{"compound": "Gd3AsO3", "space_group": "C2/m, No. 12", "method": "DFT-r2SCAN", "shear modulus [GPa]": 40, "tensile modulus [GPa]": 107}
{"compound": "Sc4Bi3Te", "space_group": "Cmmm", "method": "r2SCAN+rVV10", "shear modulus [GPa]": 39.6, "tensile modulus [GPa]": 99.3, "Poisson's ratio ν": 0.25, "ρ [g/cc]": 7.36, "bulk modulus of elasticity [GPa]": 66.8, "universal elastic anisotropy (AU)": 0.99}
{"compound": "RbEuSiS4", "space_group": "P212121, No. 19", "method": "r2SCAN+rVV10", "shear modulus [GPa]": 13.1, "tensile modulus [GPa]": 33.2, "Poisson's ratio ν": 0.27, "ρ [g/cc]": 3.58, "bulk modulus of elasticity [GPa]": 24.1, "universal elastic anisotropy (AU)": 0.70, "expt.": "RbEuSiS4 (orthorhombic): density = 3.628 g/cm³ (X-ray density)"}
{"compound": "rubidium manganese telluride RbMnTe2", "space_group": "I-4m2, No. 119", "method": "DFT-r2SCAN", "shear modulus [GPa]": 10, "tensile modulus [GPa]": 27}
{"compound": "Ag8In intermetallic", "space_group": "I4/mmm, No. 139", "method": "DFT-r2SCAN", "shear modulus [GPa]": 28, "tensile modulus [GPa]": 76}
{"compound": "RuSbTe", "space_group": "Pmn21, No. 31", "method": "DFT-r2SCAN", "shear modulus [GPa]": 71.7, "tensile modulus [GPa]": 178, "Poisson's ratio ν": 0.24, "ρ [g/cc]": 8.58, "bulk modulus of elasticity [GPa]": 113, "universal elastic anisotropy (AU)": 0.79, "expt.": "RuSbTe (arsenopyrite type, P21/c): density = 8.87 g/cm³ (298 K, X-ray density)"}
{"compound": "Dy3Ni6Al2 intermetallic", "space_group": "Im-3m, No. 229", "method": "DFT-r2SCAN", "shear modulus [GPa]": 57, "tensile modulus [GPa]": 145}
{"compound": "MgWRu2", "space_group": "Fm-3m", "method": "DFT-r2SCAN", "shear modulus [GPa]": 127, "tensile modulus [GPa]": 325}
{"compound": "indium gallium oxide In3Ga5O12", "space_group": "Ia-3d, No. 230", "method": "DFT-r2SCAN", "shear modulus [GPa]": 74.3, "tensile modulus [GPa]": 194, "Poisson's ratio ν": 0.31, "ρ [g/cc]": 6.62, "bulk modulus of elasticity [GPa]": 169, "universal elastic anisotropy (AU)": 0.04}
{"compound": "Y4Mg5In", "space_group": "C2/m", "method": "DFT-r2SCAN", "shear modulus [GPa]": 28.2, "tensile modulus [GPa]": 70.3, "Poisson's ratio ν": 0.25, "ρ [g/cc]": 3.73, "bulk modulus of elasticity [GPa]": 46.0, "universal elastic anisotropy (AU)": 2.4}
{"compound": "magnesium cadmium zinc antimonide MgCd2ZnSb4", "space_group": "P21, No. 4", "method": "DFT-r2SCAN", "shear modulus [GPa]": 23, "tensile modulus [GPa]": 60}
{"compound": "zinc tungsten nitride ZnWN2", "space_group": "P63mc, No. 186", "method": "DFT-r2SCAN", "shear modulus [GPa]": 134, "tensile modulus [GPa]": 344, "Poisson's ratio ν": 0.29, "ρ [g/cc]": 10.9, "bulk modulus of elasticity [GPa]": 268, "universal elastic anisotropy (AU)": 1.4}
{"compound": "La2NiRhZn4 intermetallic", "space_group": "Amm2, No. 38", "method": "DFT-r2SCAN", "shear modulus [GPa]": 27.1, "tensile modulus [GPa]": 73.1, "Poisson's ratio ν": 0.35, "ρ [g/cc]": 7.65, "bulk modulus of elasticity [GPa]": 78.1, "universal elastic anisotropy (AU)": 3.6}
{"compound": "ErPdAl intermetallic", "space_group": "Pnma, No. 62", "method": "DFT-r2SCAN", "shear modulus [GPa]": 36.6, "tensile modulus [GPa]": 98.8, "Poisson's ratio ν": 0.35, "ρ [g/cc]": 8.65, "bulk modulus of elasticity [GPa]": 108, "universal elastic anisotropy (AU)": 0.72}
{"compound": "MgTiSb2O8", "space_group": "Cmm2, No. 35", "method": "DFT-r2SCAN", "shear modulus [GPa]": 106, "tensile modulus [GPa]": 268}
{"compound": "lithium niobium oxide LiNb10O18", "space_group": "P21/c, No. 14", "method": "DFT-r2SCAN", "shear modulus [GPa]": 84.9, "tensile modulus [GPa]": 219, "Poisson's ratio ν": 0.29, "ρ [g/cc]": 5.71, "bulk modulus of elasticity [GPa]": 167, "universal elastic anisotropy (AU)": 0.78}
{"compound": "Be2Ga5Si2BAs10", "space_group": "I-4, No. 82", "method": "DFT-r2SCAN", "shear modulus [GPa]": 58, "tensile modulus [GPa]": 141}
{"compound": "calcium iron antimonide CaFe4Sb12", "space_group": "Im-3, No. 204", "method": "DFT-r2SCAN", "shear modulus [GPa]": 54.5, "tensile modulus [GPa]": 131, "Poisson's ratio ν": 0.20, "ρ [g/cc]": 7.36, "bulk modulus of elasticity [GPa]": 73.4, "universal elastic anisotropy (AU)": 0.35, "expt.": "bulk modulus = 87 GPa (filled skutterudite, 300 K, high-pressure synchrotron powder XRD)"}
{"compound": "HfNiPtZn intermetallic", "space_group": "I-4m2, No. 119", "method": "DFT-r2SCAN", "shear modulus [GPa]": 52.9, "tensile modulus [GPa]": 145, "Poisson's ratio ν": 0.37, "ρ [g/cc]": 13.9, "bulk modulus of elasticity [GPa]": 182, "universal elastic anisotropy (AU)": 2.9}
{"compound": "lithium yttrium zirconium nitride Li7YZr2N6", "space_group": "P-31m, No. 162", "method": "DFT-r2SCAN", "shear modulus [GPa]": 116, "tensile modulus [GPa]": 268}
{"compound": "Nd4OS4Cl2", "space_group": "Cmc21, No. 36", "method": "r2SCAN+rVV10", "shear modulus [GPa]": 28, "tensile modulus [GPa]": 76}
{"compound": "La2S3", "space_group": "Pnma", "method": "r2SCAN+rVV10", "shear modulus [GPa]": 36.8, "tensile modulus [GPa]": 95.1, "Poisson's ratio ν": 0.29, "ρ [g/cc]": 4.98, "bulk modulus of elasticity [GPa]": 76.4, "universal elastic anisotropy (AU)": 0.13, "expt.": "density = 5 g/cm³ (orthorhombic)"}
{"compound": "Cs4PtP2S8", "space_group": "P-1, No. 2", "method": "r2SCAN+rVV10", "shear modulus [GPa]": 8.4, "tensile modulus [GPa]": 21.4, "Poisson's ratio ν": 0.27, "ρ [g/cc]": 3.85, "bulk modulus of elasticity [GPa]": 14.7, "universal elastic anisotropy (AU)": 1.2}
{"compound": "Sc2TaB6", "space_group": "P6/mmm", "method": "DFT-r2SCAN", "shear modulus [GPa]": 245, "tensile modulus [GPa]": 547}
{"compound": "CaCo2SiB", "space_group": "I4mm", "method": "DFT-r2SCAN", "shear modulus [GPa]": 72.0, "tensile modulus [GPa]": 169, "Poisson's ratio ν": 0.17, "ρ [g/cc]": 4.78, "bulk modulus of elasticity [GPa]": 71.8, "universal elastic anisotropy (AU)": 1.7}
{"compound": "barium vanadium oxide Ba12V4O19", "space_group": "C2/m, No. 12", "method": "DFT-r2SCAN", "shear modulus [GPa]": 35, "tensile modulus [GPa]": 92}
{"compound": "Fe3CoRh4 intermetallic", "space_group": "Im-3m, No. 229", "method": "DFT-r2SCAN", "shear modulus [GPa]": 96, "tensile modulus [GPa]": 251}
{"compound": "nickel boride NiB4", "space_group": "R-3m, No. 166", "method": "DFT-r2SCAN", "shear modulus [GPa]": 172, "tensile modulus [GPa]": 422}
{"compound": "In2GeS4", "space_group": "Pnma, No. 62", "method": "DFT-r2SCAN", "shear modulus [GPa]": 22.2, "tensile modulus [GPa]": 57.1, "Poisson's ratio ν": 0.29, "ρ [g/cc]": 4.50, "bulk modulus of elasticity [GPa]": 42.8, "universal elastic anisotropy (AU)": 0.41}
{"compound": "cubic strontium titanate", "space_group": "Pm-3m, No. 221", "method": "r2SCAN+rVV10", "shear modulus [GPa]": 125, "tensile modulus [GPa]": 309, "expt.": "shear modulus = 116.8 GPa, Young's modulus = 285 GPa"}
{"compound": "BaAg2SnS4", "space_group": "I222", "method": "DFT-r2SCAN", "shear modulus [GPa]": 16.3, "tensile modulus [GPa]": 42.8, "Poisson's ratio ν": 0.31, "ρ [g/cc]": 4.90, "bulk modulus of elasticity [GPa]": 35.5, "universal elastic anisotropy (AU)": 0.49, "expt.": "density = 4.99 g/cm³ (orthorhombic, single crystal, X-ray density)"}
{"compound": "zirconium molybdenum germanide Zr4MoGe3", "space_group": "I4/mcm, No. 140", "method": "DFT-r2SCAN", "shear modulus [GPa]": 75, "tensile modulus [GPa]": 193}